According to PBE, Sr2BeAs2 [Ibam] has a total magnetic moment per atom of 0.00 μB per atom.
According to r2SCAN, AsBaO₆Sb [P312] (remark: without LO-TO splitting) has an ω_max(Γ) of 697 cm-1.
According to r2SCAN, SiSrZn [P6₃/mmc] has a V/N of 23.8 Å³ per atom.
According to r2SCAN, CdInMgY [Pmmm] has a total magnetic moment per atom of 0.00 μB per atom.
According to r2SCAN, post-perovskite CaO₃Ti [Cmcm] (spin polarization neglected) has a theoretical density of 4.12 g/cm^3 and an atomisation energy per atom of 6.43 eV/atom. Experimentally, CaO3Ti (perovskite, Pnma) has a density of 4 g/cm³ (specific gravity).
At the PBEsol level, AlN (+1.5% uniaxial strain parallel to [11-20]) shows a V/N of 10.6 Å³ per atom. Experimentally, unstrained AlN (P63mc) has a volume of 10.43 Å³/atom (diffraction).
At the PBE+D3(BJ) level, InGaSeTe [P-6m2] (+1% biaxial strain in the (0001) plane, other dimensions held) shows a calculated energy gap of 0.00 eV.
At the PBE+D3(BJ) level, a sheet of In₂Te₃ (parallel-stacked bilayer with Te directly above non-interfacial Te) shows an electronic density of states near the Fermi level (within about 0.2 eV) of 0.357 states/eV per atom and a bilayer binding energy of 0.501 J/m2.
According to PBEsol, ZrIr3 [P63/mmc] has a ρ(300 K) of 18.7 μΩ cm.
At the r2SCAN+rVV10 level, Ba₂ClP [R-3m] shows a theoretical density of 4.07 g/cm^3, an energy above the lowest-energy combination of other phases of -36 meV per atom and an atomisation energy per atom of 4.32 eV/atom. Experimentally, Ba2ClP (R-3m) has a density of 4.01 g/cm³ (anti-α-NaFeO2 type).
According to r2SCAN+U, IrNiO₄ [I4₁md] has a max. atomic moment of 1.37 μB, a magnetic polarization J of 0.20 T, a magnitude of the spin polarisation of the Fermi-level density of states of 35 % and an energy advantage of parallel spin alignment over the best alternative arrangement of 65.4 meV per magnetic atom.
At the PBEsol level, rock-salt MgS [Fm-3m] shows a calculated direct gap Eg,dir of 3.706 eV.
According to r2SCAN+rVV10, RbTl5S3 [Cm] has a V/N of 30.4 Å³ per atom.
According to r2SCAN+rVV10, O₆SnTa₂ [P-31m] has an electron effective mass m* of 1.10 m_0.
According to r2SCAN+rVV10, NdO₄Ta [Pnma] has a shear modulus G of 66.8 GPa and a Young's modulus (Y) of 171 GPa.
According to r2SCAN, In4Sn3O12 [P-1] has a bulk modulus of 183 GPa.
At the PBEsol level, PdTe₂ [P-3m1] shows a heat of formation of -0.37 eV/atom. As measured, PdTe2 (P-3m1) has a formation enthalpy of -75.75 kJ/mol, or -0.2617 eV/atom (298.15 K, solution calorimetry).
At the r2SCAN level, BeEuO₄Si [I-4] shows a theoretical density of 4.82 g/cm^3, an energy above the lowest-energy combination of other phases of 6 meV per atom and an atomisation energy per atom of 6.28 eV/atom.
According to r2SCAN, Ge₃PtSm₂ [Pmm2] has a V/N of 21.6 Å³ per atom.
According to r2SCAN, Ni2CoGaSe4 [Cm] has a V/N of 20.9 Å³ per atom.
At the HSE06@PBE level, BaO₆PbZr₂ [Cmcm] shows a calculated direct gap Eg,dir of 4.685 eV.
According to LDA, calcite CCaO₃ (+3% [0001] uniaxial strain, lateral dimensions fixed) has a hole effective mass (harmonic mean over directions) of 2.357 m_0.
At the HSE06 level, BaCaH₅Ir [P4mm] shows a calculated smallest direct gap of 0.95 eV.
According to r2SCAN+rVV10, for the best-conducting or the mean polarisation, BaHg₂Mg [P4/mmm] has a lowest plasmon energy (best-conducting or mean polarization) of 7.31 eV.
According to r2SCAN, GeHgLi₂O₄ [I-42m] has a calculated energy gap of 1.54 eV.
At the r2SCAN level, SiTeTh [I4/mmm] shows a theoretical density of 7.97 g/cm^3, an atomisation energy per atom of 5.30 eV/atom and a density of states at the Fermi level of 0.20 per eV per atom. Measurements on SiTeTh (tetragonal) find a density of 8.07 g/cm³ (powder, calculated from X-ray cell).
At the PET-OMAD-S (machine-learned potential) level, ordered Si₀.₅Ge₀.₂₅Sn₀.₂₅ [Pmm2] (under biaxial strain of +0.75% in the (001) plane) shows a V/N of 24.0 Å³ per atom.
At the phonons alone in PBEsol, at 300 K level, Al₂ScY [Fm-3m] shows an electron mean free path at 300 K of 10.1 nm.
At the MACE-MPA-0 (machine-learned potential) level, HfZrN2 [P4/mmm] shows a bulk modulus of 267 GPa.
At the PBEsol level, Hg3Tl [Pm-3m] shows a theoretical density of 13.31 g/cm^3 and a density of states at the Fermi level of 0.26 per eV per atom.
According to r2SCAN, Co₂OsPd₂ [P6₃/mmc] has a theoretical density of 13.05 g/cm^3, an atomisation energy per atom of 5.06 eV/atom and a density of states at the Fermi level of 0.837 per eV per atom.
At the PBEsol level, GaN₃Sc₂ [I4/mmm] (-3% uniaxial strain parallel to [001]) shows an a-axis length of 3.151 Å, a cell length c of 12.74 Å, a theoretical density of 5.295 g/cm^3, a mean NN distance of 2.084 Å, a distance from scandium to the closest atom in its first coordination shell of 2.085 Å and a maximum first-shell Sc–neighbour separation r_max of 2.228 Å.